## LaCu2Al3 (space group P6/mmm)
GGA-PBEsol results
room-temperature resistivity: 18.0 μΩ-cm

## hcp Re, P = 7.5 GPa
GGA-PBEsol results
room-temperature resistivity: 11.2 μΩ-cm
lab value: Re (P63/mmc) at ambient pressure: resistivity 19.3 μΩ cm (293 K, handbook value)

## bcc Ba
r2SCAN meta-GGA results
room-temperature resistivity: 24.7 μΩ-cm
lab value: resistivity 36 μΩ cm (bcc, 273 K)

## SrSnP (space group P4/nmm)
r2SCAN meta-GGA results
room-temperature resistivity: 46.9 μΩ-cm

## TiTaGe<sub>2</sub> (space group P4mm), fixed TiMoGe<sub>2</sub> cell
GGA-PBEsol results
room-temperature resistivity: 12.9 μΩ-cm

## LaIrSi<sub>3</sub> (space group I4mm), +2% biaxial strain in (001), no Poisson relaxation
GGA-PBEsol results
room-temperature resistivity: 29.3 μΩ-cm

## B2 CoAl, under uniaxial strain of +0.75% in the [110] direction
GGA-PBEsol results
room-temperature resistivity: 3.8 μΩ-cm
lab value: unstrained CoAl (Pm-3m): resistivity 16.6 μΩ cm

## HfAl<sub>3</sub> (space group I4/mmm), fixed TiAl<sub>3</sub> cell
GGA-PBEsol results
room-temperature resistivity: 8.2 μΩ-cm

## WNbC<sub>2</sub> (space group Pmm2), fixed WVC<sub>2</sub> cell
GGA-PBEsol results
room-temperature resistivity: 15.1 μΩ-cm

## Pd (space group Fm-3m), +2.25% biaxial strain in the (001) plane
GGA-PBEsol results
room-temperature resistivity: 8.5 μΩ-cm
lab value: unstrained Pd (Fm-3m): resistivity 10.7 μΩ cm (291 K, conductivity)

## TiMo (space group P21/m)
GGA-PBEsol results
room-temperature resistivity: 25.2 μΩ-cm

## C15 LuAl<sub>2</sub>
r2SCAN meta-GGA results
room-temperature resistivity: 21.4 μΩ-cm

## B2 MgAg, +4.5% biaxial strain in (001), no Poisson relaxation
r2SCAN meta-GGA results
room-temperature resistivity: 5.2 μΩ-cm
lab value: unstrained MgAg (Pm-3m): resistivity 4.873 μΩ cm

## hexagonal close-packed Y, +0.5% (0001) biaxial strain
GGA-PBEsol results
room-temperature resistivity: 48.7 μΩ-cm
lab value: unstrained Y (P63/mmc): resistivity 57 μΩ cm (298 K)

## CuAl2-type Ta<sub>2</sub>Ni, fixed Ta<sub>2</sub>Si cell
GGA-PBEsol results
room-temperature resistivity: 65.0 μΩ-cm

## HfZrBSi (space group P4/mmm)
GGA-PBEsol results
room-temperature resistivity: 11.5 μΩ-cm

## merenskyite (PdTe<sub>2</sub>)
r2SCAN meta-GGA results
room-temperature resistivity: 23.6 μΩ-cm
lab value: resistivity 23 μΩ cm (single crystal, 295 K, electrical transport)

## D022 TaAl<sub>3</sub>
r2SCAN meta-GGA results
remark: doubtful
room-temperature resistivity: 23.0 μΩ-cm
lab value: resistivity 141.9 μΩ cm

## Sc<sub>2</sub>N (space group R-3m)
r2SCAN meta-GGA results
room-temperature resistivity: 32.3 μΩ-cm

## rock salt TiC (space group Fm-3m)
GGA-PBEsol results
room-temperature resistivity: 12.4 μΩ-cm
lab value: resistivity 52 μΩ cm (NaCl type, 298 K)

## YbZn<sub>5</sub> (space group P6/mmm)
r2SCAN meta-GGA results
room-temperature resistivity: 11.6 μΩ-cm

## Zr<sub>6</sub>CuBi<sub>2</sub> (space group P-62m)
GGA-PBEsol results
room-temperature resistivity: 65.5 μΩ-cm

## Ni3Si (space group Pm-3m), +1.6% uniaxial strain along [111]
r2SCAN meta-GGA results
remark: doubtful
room-temperature resistivity: 39.2 μΩ-cm
lab value: unstrained Ni3Si (Pm-3m): resistivity 93 μΩ cm (293 K)

## NiBe<sub>2</sub>Zn (space group Fm-3m)
r2SCAN meta-GGA results
room-temperature resistivity: 6.5 μΩ-cm

## W<sub>7</sub>Ti (space group P-4m2)
GGA-PBEsol results
room-temperature resistivity: 32.7 μΩ-cm

## LiMgPtSb (space group F-43m)
r2SCAN meta-GGA results
room-temperature resistivity: 41.9 μΩ-cm

## Li<sub>4</sub>PdPt<sub>3</sub>H<sub>4</sub> (space group P4/mmm)
r2SCAN meta-GGA results
room-temperature resistivity: 3.5 μΩ-cm

## TiMoN (space group P3m1)
r2SCAN meta-GGA results
room-temperature resistivity: 19.6 μΩ-cm

## BaMg<sub>3</sub>Hg<sub>2</sub> (space group P6/mmm)
r2SCAN meta-GGA results
room-temperature resistivity: 22.8 μΩ-cm

## RhAg (space group P3m1)
GGA-PBEsol results
room-temperature resistivity: 12.8 μΩ-cm

## Ti<sub>2</sub>CuGa (space group P4/mmm)
GGA-PBEsol results
room-temperature resistivity: 26.0 μΩ-cm

## L12 ScAl<sub>3</sub> (space group Pm-3m), fixed ScGa<sub>3</sub> cell
GGA-PBEsol results
room-temperature resistivity: 5.9 μΩ-cm